Q: What does DFT (r2SCAN) give for YMnSiN in P4/nmm, no. 129?
A: The cell volume per atom is 14 Å^3/atom.

Q: What does DFT (r2SCAN) give for Ag2UO4 in I4/mmm, no. 139?
A: The cell volume per atom is 15 Å^3/atom.

Experiment gives unstrained HfGeO4 (I41/a) a volume of 10.34 Å³/atom (diffraction).
Q: What does SevenNet-l3i5 (machine-learned potential) give for scheelite hafnium germanate ((001) plane strained biaxially by +1.2%)?
A: The cell volume per atom is 11 Å^3/atom.

Q: What does r2SCANh give for Y2Sc2Te3Se2S2 in P-1, no. 2?
A: The cell volume per atom is 27 Å^3/atom.